DFT results

1. Cs3MgF5 [I4/mcm]: r²SCAN shifted to the HSE06 gap direct absorption onset at α = 1 μm⁻¹ 8.65 eV, calculated absorption onset relative to the band gap 1.59 eV, direct absorption onset at α = 10 μm⁻¹ 9.13 eV, absorption coefficient at 589 nm from direct transitions 0.00 per μm, η_max of an ideal 0.5 μm thick solar cell (direct transitions only) 0.0 %
2. MnIr₄CuAl₂ [P4/mmm, No. 123]: PET-OMat-S (machine-learned potential) enthalpy of formation -0.5 eV per atom
3. (101̄0) Ag₂Mg₂CdTe₄ surface [P3̄m1, No. 164]: r²SCAN+rVV10 surface energy σ 0.5 J m-2
4. C₂H₈ClNOPb [P1̄, No. 2]: HSE06+D3(BJ) calculated bandgap energy 3.5 eV
5. GdIrGe [Pnma, No. 62]: DFT (r2SCAN) mass density 12.3 g cm⁻³
6. Gd₂OsB₆ [Pbam, No. 55]: DFT (r2SCAN) calculated bandgap energy 0.0 eV
7. RaCoAm₂S₅ [I4/mcm, No. 140]: hybrid DFT (HSE06) calculated bandgap energy 1.1 eV
8. Sc₃Zn₇Ga₂ [C2/m, No. 12], Ge at the Ga position (Ge_Ga), sublattice concentration 1/6: DFT (LDA) mean density of states in a window of roughly ±0.4 eV centred on EF 0.612 states/eV per atom
9. C4H8N2O2S [P-1]: HSE06+D3 cell parameter a 5.725 Å, length of lattice vector b 7.110 Å, lattice parameter c 8.693 Å, mass density 1.520 g cm⁻³, mean NN distance 1.159 Å; vs measured: a = 5.777 Å (single crystal, 173 K, single-crystal diffraction, on the paper's own axes)
10. SrWON₂ [P1, No. 1]: DFT (r2SCAN) average volume of strontium atoms by Bader partitioning 15.6 Å^3, average volume of tungsten atoms by Bader partitioning 9.7 Å^3, average volume of oxygen atoms by Bader partitioning 12.6 Å^3, average volume of nitrogen atoms by Bader partitioning 13.3 Å^3
11. LiAlS₂ (lithium aluminum disulfide) [P4̄m2, No. 115]: DFT (LDA) calculated bandgap energy 3.0 eV
12. LaPtSn [P6̄2m, No. 189]: DFT (r2SCAN) bulk resistivity at room temperature 56 μΩ-cm
13. In2Hf2O7 [C2/m]: MACE-MPA-0 (machine-learned potential) enthalpy of formation -2.7 eV per atom
14. Ba₄P₂O [I4mm, No. 107]: r²SCAN+rVV10 ab-plane effective electron mass 0.24 m_0, effective mass of electrons along the crystallographic c axis 0.88 m_0
15. LaMnInSe₃ [P2₁/m, No. 11]: r²SCAN+rVV10 separation of the two highest valence bands in the VBM spin channel 0.34 eV
16. KTlPuCl6 [Cc]: r²SCAN+U enthalpy of formation -1.9 eV per atom
17. La2Cu3AuAs4 [C222], Sb substituting for As (site 3 of 3), 1 in 12: optPBE-vdW mean density of states in a window of roughly ±0.4 eV centred on EF 0.237 states/eV per atom
18. TiVAl₂ [I4/mmm, No. 139]: DFT (r2SCAN) magnetisation μ0M 0.065 T, spin polarization at EF -5 %
19. (101) ordered Ge₀.₂₅Si₀.₇₅ surface [P4̄m2, No. 115], outermost layer GeSi, subsurface 2 Si, from the bulk band edges: hybrid DFT (HSE06) surface electron affinity χ 4.5 eV
20. Na₃CdIn₂O₆ [C2/m, No. 12]: DFT (r2SCAN) calculated bandgap energy 0.0 eV
21. WMoS4 [Amm2], F on S's site, site 4d at 0 0.12 0.33, in the growth that favours it most: r²SCAN+rVV10 with HSE06 band edges formation energy at the VBM for charge state +1 0.75 eV, formation energy at the VBM for charge state 0 1.49 eV, formation energy at the VBM for charge state -1 2.90 eV, formation energy at the VBM for charge state -2 4.71 eV, formation energy at the VBM for charge state -3 6.82 eV
22. ZnIn₂Te₄ (zinc indium telluride) [I4̄, No. 82], interstitial Zn diffusion, ion charge: 2, path: the easiest that leads in all three directions: r²SCAN+rVV10 on a learned potential's paths 3D migration barrier 2.07 eV
23. Be₄TeO₇ [F4̄3m, No. 216]: DFT (r2SCAN) highest polar LO phonon frequency 1022 cm^-1
24. Ti₄AuCu [P4/mmm, No. 123], same cell size and shape as Ti₄NiCu: HISS mean density of states in a window of roughly ±0.2 eV centred on EF 0.299 states/eV per atom
25. MgRhP [Pnma, No. 62]: DFT (r2SCAN) net magnetization 0.0 Bohr magnetons per atom
26. pyrite-type silicon diphosphide [Pa3̄, No. 205]: r²SCAN+D3 volume 15 Å³ per atom; vs measured: volume 15.28 Å³/atom (diffraction)
27. WB₂ (tungsten diboride) [Pmmn, No. 59]: DFT (r2SCAN) shortest B–B distance 1.79 Å, dNN(W–B) 2.27 Å
28. LaAcO₂Te [I4mm, No. 107], absolute temperature 600 K: DFT (r2SCAN) size of cubic forces relative to harmonic forces in per cent for classical thermal motion 21, percentage contribution of four-phonon processes to the scattering of heat-carrying phonons 18, coherence contribution to lattice thermal conductivity in percent 5
29. EuRhIn₂ [Cmcm, No. 63], 151Eu Mössbauer spectrum: DFT (r2SCAN) Eu Mössbauer isomer shift with respect to EuF₃ -7.6 mm/s, quadrupole coupling eQV_zz at the Eu site 11.96 mm/s, electric field gradient (EFG) Vzz at europium nuclei 9.51 ×10²¹ V/m², Eu-site field-gradient asymmetry parameter 0.78
30. olivine-type calcium thiosilicate, absolute temperature 600 K: DFT (r2SCAN) size of cubic forces relative to harmonic forces in per cent for classical thermal motion 25, percentage contribution of four-phonon processes to the scattering of heat-carrying phonons 14, coherence contribution to lattice thermal conductivity in percent 20
31. cadmium germanium phosphide chalcopyrite, missing Cd atom (v_Cd): hybrid DFT (HSE06) charge-state transition level (2+/1+) referenced to the VBM 0.30 eV, charge-state transition level (2+/1+) under the CBM 1.37 eV
32. Hf5Si3N [P63/mcm]: DFT (r2SCAN) compression modulus 173 GPa